| Compound | Space group | Case | experimental value | Theory | Remark | Result |
|---|---|---|---|---|---|---|
| ordered In0.25Ga0.5Al0.25Sb | Pmm2, no. 25 | - | - | HSE | - | theoretical minimum direct band gap 0.901 eV |
| ordered AuBr0.5I0.5 | P-42_1m, no. 113 | uniaxial [110] strain of -0.5% | - | r²SCAN-L | - | theoretical minimum direct band gap 1.768 eV |
| Al2Si2O7 | C2/m, no. 12 | - | - | DD-r²SCANH | - | theoretical minimum direct band gap 9.290 eV |
| Mg2Si | Fm-3m | - | smallest direct gap 2.1 eV (fluorite, Γ15 to Γ1 transition, from optical spectra) | TM | doubtful: the gap is so narrow that the bands may be crossed or inverted | theoretical minimum direct band gap 2.091 eV |
| Sn2AgCuSc2S6 | Cm, no. 8 | - | - | CAM-B3LYP | - | theoretical minimum direct band gap 4.670 eV |
| corundum-type In2S3 | - | under biaxial strain of -2% in the (11-20) plane | unstrained In2S3 (β, I41/amd): smallest direct gap 2.03 eV (300 K, optical) | r²SCANh | - | theoretical minimum direct band gap 1.953 eV |
| AuNa2H5 | I4mm, no. 107 | - | - | GGA-PBEsol | - | theoretical minimum direct band gap 1.811 eV |
| ordered In0.25Al0.75As0.125P0.125Sb0.75 | Cm, no. 8 | under biaxial strain of -4.5% in the (001) plane | - | SOGGA11-X | - | theoretical minimum direct band gap 1.965 eV |
| ordered Hg0.2Mg0.4Zn0.4Se0.2Te0.8 | Cm, no. 8 | (010) in-plane biaxial strain of +2%, no out-of-plane cell relaxation | - | GGA-PBEsol | - | theoretical minimum direct band gap 0.161 eV |
| Cs2Li2SeTe | P4mm | - | - | mBJ | - | theoretical minimum direct band gap 3.409 eV |
| InYGe2O7 | C2, no. 5 | under biaxial strain of -2% in the (001) plane | - | HISS | - | theoretical minimum direct band gap 5.952 eV |
| RaSiCl6 | R-3, no. 148 | - | - | MS1 | - | theoretical minimum direct band gap 3.858 eV |
| AsSeCl | P6_3mc, no. 186 | two-dimensional structure, 1-layer slab | - | HISS | - | theoretical minimum direct band gap 2.994 eV |
| Ga2InTe2Se | Cm, no. 8 | two-dimensional structure, thickness of 2 layers | - | optB88-vdW | - | theoretical minimum direct band gap 1.336 eV |
| CuInSnTeSe3 | P1 | +2.4% uniaxial strain along [010], other dimensions held | - | GGA-PBEsol | - | theoretical minimum direct band gap 0.175 eV |
| Be2CdZn2Te5 | R3m | - | - | DD-r²SCANH | - | theoretical minimum direct band gap 2.682 eV |
| BiPbF5 | C2/c, no. 15 | - | - | HSE | - | theoretical minimum direct band gap 4.705 eV |
| SnBaTe2 | R-3m, no. 166 | - | - | HSE | - | theoretical minimum direct band gap 1.808 eV |
| ZrCu2Rb2S4 (010) surface | C2/m, no. 12 | slab thickness = 5.7 Å | - | LDA | - | theoretical minimum direct band gap 0.617 eV |
| α-GaAgO2 | R-3m, no. 166 | applied [1-100]–[11-20] shear of +6.75% | unstrained GaAgO2 (β, Pna21): band gap 2.1 eV | evGW@r²SCAN | - | theoretical minimum direct band gap 3.681 eV |
| RhRbS2 | R-3m, no. 166 | keeping the KRhS2 lattice | - | TASK | - | theoretical minimum direct band gap 1.701 eV |
| ZrLi2KCsSe4 | P2, no. 3 | uniaxial [100] strain of -3% | - | HSE | - | theoretical minimum direct band gap 3.437 eV |
| TaHfYO6 | P4_2nm, no. 102 | - | - | DD-r²SCANH | - | theoretical minimum direct band gap 5.968 eV |
| ordered In0.5Al0.5P | P-4m2, no. 115 | under biaxial strain of +0.5% in the (110) plane | In0.5Al0.5P (alloy, F-43m): smallest direct gap 2.69 eV (film, 5 K) | HSE | - | theoretical minimum direct band gap 2.472 eV |
| Zr2N2O | C2/m, no. 12 | (100) in-plane biaxial strain of +3%, no out-of-plane cell relaxation | - | r²SCAN | - | theoretical minimum direct band gap 2.323 eV |
| CaGa2O4 | P21/m | - | - | LMBJ | - | theoretical minimum direct band gap 6.085 eV |
| Cs2SnCl2I2 | I4/mmm | +0.8% biaxial strain in the (100) plane | unstrained Cs2SnCl2I2 (I4/mmm): optical gap 2.62 eV (powder, diffuse reflectance) | HSE | - | theoretical minimum direct band gap 2.181 eV; E_strained − E_unstrained 0.497 meV atom⁻¹; average in-plane stress (σxx + σyy)/2 (tensile > 0) 0.220 GPa |
| Al6Se5S | P3m1 | - | - | r²SCAN+D3(BJ) | - | theoretical minimum direct band gap 2.721 eV |
| B8 BeSe | - | - | BeSe (zincblende, F-43m): smallest direct gap 5.5 eV (direct gap at zone centre) | LDA | - | theoretical minimum direct band gap 2.437 eV |
| BiAuCaBa | F-43m, no. 216 | - | - | HSE12s | - | theoretical minimum direct band gap 0.935 eV |
| CuAg2PO4 | P1, no. 1 | uniaxial [001] strain of +1.6%, laterally clamped | - | ωB97X | - | theoretical minimum direct band gap 7.248 eV |
| Al3Ga2InAs6 | P3m1, no. 156 | keeping the InGa2Al3P6 lattice | - | DD-RSH-CAM | - | theoretical minimum direct band gap 1.701 eV |